* In5Sb4As (space group Imm2): DFT (PBE) lowest Γ-point phonon frequency excluding acoustic modes (imaginary reported as negative) 34.70 cm^-1
* Eu3PI3 (space group P21/m): the Hubbard-I limit (on PBEsol, with multiplets scaled to measurement) Hubbard-I f-ion valence 2
* GaAs, (110) surface plane, 4.1-Å-thick slab: PBE0@PBE calculated energy gap 2.84 eV; vs observed: bulk GaAs (cubic, F-43m): band gap 1.42 eV (direct)
* AgCuZrSe3 (space group Pmma): r2SCAN meta-GGA density 6.15 g/cm³, decomposition energy (negative if stable) 34 meV per atom, energy of cohesion 4.18 eV/atom
* NiO (space group Fm-3m), u: 7.0, double counting: fixed, kelvin: 1200: PBEsol+DMFT at 1200 K with U = 7 eV, no U on the anions and a fixed double counting, paramagnetic calculated paramagnetic-phase band gap from dynamical mean-field theory 0.8 eV, largest PM-state long-lived site magnetic moment along one axis calculated with DMFT 1.6 Bohr magnetons, largest equal-time local moment ⟨m_z²⟩^(1/2) from dynamical mean-field theory (DMFT) 1.67 Bohr magnetons; vs observed: NiO (rocksalt, Fm-3m): band gap 4.2 eV
* BaLaFe2ON3 (space group C2/m): r2SCAN meta-GGA largest local moment 3.06 Bohr magnetons, magnetization 0.00 T, energy gain of the FM state over the most stable alternative spin configuration -337 meV per magnetic atom
* LiI (space group P63/mmc), temperature: 300: self-consistent phonons (a learned potential corrected by PBEsol, on DFT's structure as the potential relaxed it when warm) lowest static phonon frequency in the superlattice at 300 K (SCPH, PBEsol-corrected potential) 17 cm^-1, static frequency of the softest cell-doubling phonon at 300 K (SCPH, PBEsol-corrected potential) 17 cm^-1, static frequency ω of the lowest-lying q = 0 optical phonon at T = 300 K by SCPH on a PBEsol-corrected potential 30 cm^-1, σ^A(300 K) from SCPH with the geometry optimized by a PBEsol-corrected ML potential 0.45, V_atom (300 K, SCPH, PBEsol-corrected machine-learned force field) 26.81 Å³/atom, vibrational free energy at 300 K (SCPH, PBEsol-corrected ML potential) -46.6 meV per atom; vs observed: LiI (Fm-3m): volume 27.00 Å³/atom (diffraction)
* Ti2Pt2GeSi (space group P-4m2): DFT (PBEsol) compression modulus 174 GPa
* TiMnAs2 (space group P-3m1): r2SCAN meta-GGA largest local moment 3.78 Bohr magnetons, magnetization 0.70 T, abs((N_↑ − N_↓)/(N_↑ + N_↓)) at EF 1 %, energy gain of the FM state over the most stable alternative spin configuration 42 meV per magnetic atom
* Li2CoRhS4 (space group P-3m1), temperature: 300, bands: hse06, carriers: holes, doping: 19: strained cells' levels (r2SCAN, without spin-orbit coupling) deformation potential E_def of the valence band 0.7 eV
* Li2CuGa (space group P4/nmm): r2SCAN meta-GGA magnetization M 0.00 Bohr magnetons per atom
* K2PtSe2 (space group Immm): r2SCAN, of the electrons alone, at long wavelengths index of refraction (n) 2.346, optical birefringence 0.956
* Al4Ni3Ag (space group R-3m): DFT (PBEsol) (remark: doubtful: it includes the strain energy of another functional's geometry) energy of mixing ΔE_mix (reference states: AlAg and AlNi, both in space group R-3m) 54.03 meV per atom
* SnSi2Ge3 (space group Imm2): SCAN (remark: doubtful: it includes the strain energy of another functional's geometry) E_form 0.06 eV/atom
* GdTa2B6 (space group P6/mmm): DFT (PBE) density 10.71 g/cm³, decomposition energy (negative if stable) -2 meV per atom, energy of cohesion 7.09 eV/atom, N(EF) 0.25 per eV per atom
* MnVF7 (space group C2/m): r2SCAN+U (remark: the magnetic order is undecided) magnetization M 0.33 Bohr magnetons per atom
* V3Rh (space group Pm-3n): r2SCAN meta-GGA density 7.94 g/cm³, decomposition energy (negative if stable) -89 meV per atom, energy of cohesion 5.23 eV/atom, N(EF) 0.50 per eV per atom
* Ge2Si (space group I41/amd): DFT (PBEsol) compression modulus 77 GPa
* CdSb8As (space group P3m1), no spin: r2SCAN+rVV10 density 6.49 g/cm³, energy of cohesion 2.63 eV/atom, N(EF) 0.28 per eV per atom
* RbCuCdI6 (space group P2): r2SCAN+rVV10 density 4.52 g/cm³, decomposition energy (negative if stable) 94 meV per atom, energy of cohesion 2.27 eV/atom
* SrSnP (space group P4/nmm): r2SCAN meta-GGA flat-surface solar absorptance 56 %, localised surface plasmon Q factor (−ε1/ε2) for 532 nm light 0.00, optical reflectivity at a wavelength of 532 nm 39 %, visible light transmission (VLT) at 10 nm film thickness 43 %, polarization-dependent reflectance difference (532 nm) 9 points
* BaPt2Zn3In6 (space group P6/mmm): r2SCAN meta-GGA E_form -0.53 eV/atom
* LaIrC (space group P213): r2SCAN meta-GGA magnetization M 0.00 Bohr magnetons per atom
* wurtzite ZnSe (space group P63mc): PET-OMAD-S (machine-learned potential) (remark: without LO-TO splitting) highest-frequency Γ mode without LO–TO splitting 213 cm^-1; vs observed: ZnSe (zincblende, F-43m): highest zone-centre phonon 207 cm⁻¹ (Raman scattering)
* TaZrC2 (space group P4/mmm): WC E_form -0.83 eV/atom
* Zr2Ta5In (space group P4/mmm): anisotropic Eliashberg theory in PBEsol Tc obtained by solving the anisotropic Eliashberg equations 8.5 K
* NaCaPt2P2 (space group P-3m1): r2SCAN meta-GGA density 7.13 g/cm³, energy of cohesion 4.48 eV/atom, N(EF) 0.53 per eV per atom
* Hf2ZrC3 (space group P-3m1): DFT (PBEsol) mean atomic volume 12.4 Å³/atom
* KHfReO6 (space group P4/nmm): r2SCAN meta-GGA magnetization M 0.00 Bohr magnetons per atom
* hexagonal Na3Sb (space group P63/mmc): DFT-LDA mean atomic volume 27.2 Å³/atom; vs observed: volume 29.48 Å³/atom (diffraction)
* NiAsP7 (space group C2/m), temperature: 300: r2SCAN+rVV10 r2SCAN-BTE phonon thermal conductivity at 300 K, maximised over all directions 46.52 W/(m·K), κ_lat along the lowest-conductivity axis (T = 300 K, r2SCAN+rVV10) 8.56 W/(m·K), κ_lat anisotropy (most conductive over least conductive direction) at T = 300 K in r2SCAN with a dispersion correction 5.4, Tr(κL)/3 of the isotopically pure material at 300 K (BTE, r2SCAN functional) 23.13 W/(m·K), mode-averaged phonon linewidth normalized by frequency at 300 K in r2SCAN with van der Waals corrections 0.5 %, off-diagonal share of the lattice thermal conductivity at 300 K from r2SCAN Boltzmann transport 1 %
* Ag (space group Fm-3m): DFT (PBEsol) DOS within ~0.4 eV of EF 0.292 states/eV per atom, Voigt–Reuss–Hill shear modulus 35.12 GPa, VRH Young's modulus 95.87 GPa, C11 143.5 GPa, C12 105.7 GPa, C44 53.11 GPa; vs observed: shear modulus 29 GPa (polycrystal, cast block, average over directions, torsion), Young's modulus 83 GPa (fcc), C11 124 GPa (single crystal, 300 K), C12 90.7 GPa (fcc, single crystal, 298 K), C44 46 GPa (cubic, single crystal, 298 K)